Computed values

* OsRhPtNi (Pmmm, #47), in the FeRhPtNi lattice: GGA-PBEsol net spin moment 0.00 Bohr magnetons per atom
* ZrTi2Co3 (P-3m1, #164): r²SCAN net spin moment 0.46 Bohr magnetons per atom
* Ti3OsIr (P4mm): GGA-PBEsol net spin moment 0.00 Bohr magnetons per atom
* La3Mn4Si4 (I-43m, #217): r²SCAN net spin moment 0.00 Bohr magnetons per atom
* Tl2PuCl6 (P21/c, #14): r2SCAN+U net spin moment 0.44 Bohr magnetons per atom
* ilmenite NiTiO3 (R-3): r2SCAN+U net spin moment 0.00 Bohr magnetons per atom [experiment: saturation moment per atom = 0.446 μB (in a saturating field, 1.5 K, pulsed-field magnetisation)]
* Tm6Fe2Al (Immm, #71): r²SCAN (remark: 4f moments left out) net spin moment 0.28 Bohr magnetons per atom
* AlCrRh4Ga2 (P4/mmm, #123), under 3 GPa pressure: r²SCAN net spin moment 0.00 Bohr magnetons per atom
* FeRu4CoAl6 (Amm2, #38): rev-vdW-DF2 (remark: not the ground state) net spin moment 0.17 Bohr magnetons per atom
* CeEu4S5 (I4/mmm, #139): r²SCAN net spin moment 0.12 Bohr magnetons per atom
* SnVI4 (C2/m, #12): r2SCAN+U+rVV10 net spin moment 0.50 Bohr magnetons per atom
* MgV3O9 (C2/c, #15): r²SCAN net spin moment 0.08 Bohr magnetons per atom
* CaNb2Ir2 (I4/mmm, #139): r²SCAN net spin moment 0.00 Bohr magnetons per atom
* Al11O15N (Cm, #8): r2SCAN+rVV10 net spin moment 0.00 Bohr magnetons per atom
* W10O3N15 (P3m1): HSE net spin moment 0.00 Bohr magnetons per atom
* Ni2CuZn2Ga (P4/mmm, #123): r²SCAN net spin moment 0.00 Bohr magnetons per atom
* C14H12CoF2O6 (P21/c, #14): r2SCAN+rVV10 net spin moment 0.09 Bohr magnetons per atom
* Mn2SiGe (P21, #4): LDA net spin moment 0.44 Bohr magnetons per atom [experiment: MnSi0.5Ge0.5 (alloy, B20 cubic chiral, P213): saturation moment per atom = 0.5 μB (high-field magnetization)]
* RbSn16Si3Sb3 (R3m, #160): r²SCAN net spin moment 0.00 Bohr magnetons per atom
* Mn8Ga4CN3 (P-3m1): r²SCAN net spin moment 0.00 Bohr magnetons per atom
* CeCuGe (P63/mmc, #194): PBEsol+SOC net spin moment 0.29 Bohr magnetons per atom [experiment: saturation moment per atom = 0.4 μB (powder, 4.2 K, magnetization to 35 T extrapolated to zero field)]
* La4Ni3O8 (I4/mmm): GGA-PBEsol net spin moment 0.08 Bohr magnetons per atom
* BaV7O9 (P4/mmm): r2SCAN+U net spin moment 0.00 Bohr magnetons per atom
* Sr2RuGa (R3m, #160): r2SCAN+rVV10 net spin moment 0.00 Bohr magnetons per atom
* BeAl2TiO6 (Pnma, #62): r²SCAN net spin moment 0.00 Bohr magnetons per atom
* CuCoCr2Te6 (P-62m, #189): r2SCAN+rVV10 net spin moment 0.00 Bohr magnetons per atom
* LuCuS2 (P21/c): r2SCAN+rVV10 net spin moment 0.00 Bohr magnetons per atom
* Mg14MnAl (Amm2, #38): r²SCAN net spin moment 0.25 Bohr magnetons per atom
* Ca2MnPd7P3 (I-4m2, #119): r²SCAN net spin moment 0.00 Bohr magnetons per atom
* Ti5NbAl4 (P4/mmm, #123): r²SCAN net spin moment 0.10 Bohr magnetons per atom
* Cu2CoCrO4 (C2/m, #12), ε_biax = +2.4% in the (001) plane: GGA-PBEsol net spin moment 0.00 Bohr magnetons per atom
* Li5ZnTl (R3m, #160): r²SCAN net spin moment 0.00 Bohr magnetons per atom